Computed values

rhombohedral Al3VZr2 (R-3m, no. 166) by PBEsol+SOC → total magnetic moment per atom 0.06 Bohr magnetons per atom
cubic aluminium antimonide (AlSb) (F-43m, no. 216), Al_{Sb} center by HSE (remark: further charges may be stable) → E_ZPL (hole capture, initial charge -2) 0.99 eV, Franck–Condon shift for hole capture at charge -2 0.21 eV, mean energy of the phonons coupled to hole capture by a centre of charge -2 35 meV, HR factor S, lower limit (h⁺ capture, charge state -2) 6.2, classical hole capture barrier from the configuration coordinate diagram (initial charge -2) 0.71 eV, Eem (radiative h⁺ capture, initial charge -2) 0.78 eV
monoclinic AuGeP (C2, no. 5), holes by r²SCAN + spin-orbit coupling (remark: The undoped crystal's own electrons and holes change the coefficient by 10 μV/K or more up to 10¹⁸ per cm³ at 600 K and up to 10¹⁹ at 900 K, and the second set's often at heavier doping and lower temperature too. Those values hang on the gap, and on giving electrons and holes the same relaxation time. r2SCAN usually makes a gap too narrow. HSE06 gives these bands a gap of 0.57 eV) → 900 K Seebeck coefficient when doped to 1e+18 carriers per cubic centimeter 78 μV/K, 900 K Seebeck coefficient when doped to 1e+19 carriers per cubic centimeter 257 μV/K, 900 K Seebeck coefficient when doped to 1e+20 carriers per cubic centimeter 272 μV/K, 900 K Seebeck coefficient when doped to 1e+21 carriers per cubic centimeter 120 μV/K
tetragonal SnCdK2S4 (I-4, no. 82) by LDA → average electron effective mass 0.31 m_e
orthorhombic Sc2BaS4 (Cmcm, no. 63) by r²SCAN → electron DOS mass mde 0.63 m_e, effective DOS Nc (T = 300 K) 1.3e+19 cm^-3, energy of the next conduction band above the lowest one 0.17 eV, effective mass of holes 0.95 m_e, density-of-states mass md* for holes 0.92 m_e, NV (300 K) 2.2e+19 cm^-3
monoclinic AuPtLa (C2/m, no. 12) by r²SCAN → bulk modulus B 102 GPa
SrNiPdGe2 (I-4m2) by r²SCAN → Ni–Ge nearest-neighbor distance 2.45 Å, Pd–Ge nearest-neighbor distance 2.45 Å, Sr–Ge nearest-neighbor distance 3.33 Å
monoclinic NbTa2C2 (C2/c, no. 15) by r²SCAN → modulus of rigidity (G) 142 GPa, E-modulus 359 GPa, ν 0.27, crystal density 12.3 g/cc, modulus of hydrostatic compression 255 GPa, A^U 0.26
La2SbS5 (Pbam) by r²SCAN → bulk modulus B 77 GPa
tetragonal BeLiAs (P4/nmm, no. 129) by r²SCAN → total (electronic + ionic) dielectric constant 15.1
orthorhombic AlAg3Ca2 (Fmmm, no. 69) by r²SCAN → visible light transmittance of a 10 nm film 37 %, width of the photon-energy range with hyperbolic dispersion 0.00 eV, interband ε2 averaged over 800–2500 nm 32
Ba4ScU3O12 (C2/m) by r²SCAN+U → mh* (∥ b) 8.8 m_e, mh* along a 11 m_e
Sc4Ir5Al (P4/mmm) by r²SCAN → real part ε1 of the complex permittivity for 633 nm light -5.1, absorptive part ε2 of the complex permittivity for 633 nm light 17
monoclinic GeVI4 (C2/m, no. 12) by r²SCAN+U+rVV10 → hole eff. mass (in-plane) 1.7 m_e, density-of-states mass md* for holes 1.7 m_e, NV (300 K) 5.4e+19 cm^-3, energy separation to the next valence band of the same spin 0.50 eV, energy distance to the opposite-spin VBM 0.39 eV
Cu2CdSiSe4 (I-42m), electrons by HSE06 + spin-orbit coupling → 300 K Seebeck coefficient when doped to 1e+18 carriers per cubic centimeter -243 μV/K, 300 K Seebeck coefficient when doped to 1e+19 carriers per cubic centimeter -88 μV/K, 300 K Seebeck coefficient when doped to 1e+20 carriers per cubic centimeter -24 μV/K
monoclinic PdCoTi (C2/m, no. 12) by r²SCAN → stiffness coefficient c44 92.5 GPa, stiffness coefficient c55 68.0 GPa, stiffness coefficient c66 81.9 GPa, stiffness coefficient c15 -5.8 GPa, stiffness coefficient c25 -8.7 GPa, stiffness coefficient c35 27.1 GPa
rhombohedral UAgBa3S6 (R-3c, no. 167) by r²SCAN+rVV10 → vibrational contribution to the free energy at 50 K 26 meV atom⁻¹, vibrational contribution to the free energy at 100 K 19 meV atom⁻¹, vibrational contribution to the free energy at 200 K -6 meV atom⁻¹, vibrational contribution to the free energy at 298 K -42 meV atom⁻¹, vibrational contribution to the free energy at 600 K -197 meV atom⁻¹, vibrational contribution to the free energy at 1000 K -461 meV atom⁻¹
tetragonal tungstia (WO3) (P-421m, no. 113) by r²SCAN → calculated min. direct gap (incl. SOC) 2.41 eV [observed: WO3 (P21/c): smallest direct gap = 3.5 eV (direct optical gap, photoelectrochemical)]
triclinic C5H5BrNO4Re (P-1, no. 2), pressure: 3 GPa by r²SCAN+D3(BJ) → V/N 10.7 Å^3/atom [observed: C5H5BrNO4Re (P-1) at ambient pressure: volume = 12.58 Å³/atom (293 K, diffraction)]
rhombohedral Fe7V6 (R-3m, no. 166) by r²SCAN → unscreened plasma frequency 2.30 eV, √⟨v_F²⟩ 1.74 ×10⁵ m/s, ρ0λ product 17.7 ×10⁻¹⁶ Ω m², minimum plasma frequency 2.16 eV, Drude plasma energy (maximum over directions) 2.37 eV, resistivity scaling figure of merit ρλ for the best axis 17.1 ×10⁻¹⁶ Ω m²
C10H13NO (P1) by r²SCAN+rVV10 → calculated direct band gap 4.34 eV
tetragonal InPS4(100) surface (I-4, no. 82), terminated by S over S and InP, from the bulk band edges by HSE → surface IP 7.13 eV
Ni2CuIn (I4/mmm) by r²SCAN → color coordinate L* 77, CIELAB a* 1, b* 4, chroma C* 4
triclinic C13H14N2O3S (P-1, no. 2) by r²SCAN → bandgap (r2SCAN, SOC not included) 2.60 eV
β-gallium sesquioxide, nearest-neighbor H_{i}–C_{O} pair by HSE (remark: C_O–H_i(+5) may not be converged; the host may rearrange around C_O–H_i(+5)) → total magnetization for charge state q = +5 0 μ_B
9R copper by r²SCAN → color coordinate L* 86, CIELAB a* -1, b* 5, chroma C* 5
orthorhombic Zn2Sr3Ba2 (Cmmm, no. 65) by r²SCAN → mean atoms-in-molecules (AIM) basin volume for Ba 43.8 Å^3, mean atoms-in-molecules (AIM) basin volume for Sr 38.7 Å^3, mean atoms-in-molecules (AIM) basin volume for Zn 47.9 Å^3
Zr2Zn2In (P4/mbm) by r²SCAN → interband ε2 averaged over 800–2500 nm 35
crystalline PtTc electrode on amorphous Al2O3, with 7 O/nm² at the interface by r²SCAN with HSE06 band edges (remark: a learned potential made the glass; doubtful) → hole Schottky barrier 2.35 eV
monoclinic Cs2Np2PO4F7 (P21/c, no. 14) by r²SCAN+U → valence band edge splitting ΔEv between spin channels 0.83 eV, fully spin-polarised energy range at the bottom of the conduction band 1.03 eV
CrF2 (P21/c) by RPBE → V/N 15.7 Å^3/atom [observed: volume = 12.96 Å³/atom (diffraction)]
pseudobrookite magnesium dititanate, temp. 300 K by r²SCAN → median phonon MFP for thermal transport 64 nm, median velocity of the phonons responsible for heat conduction 4.3 km s⁻¹, median phonon lifetime (heat-carrying modes) 11 ps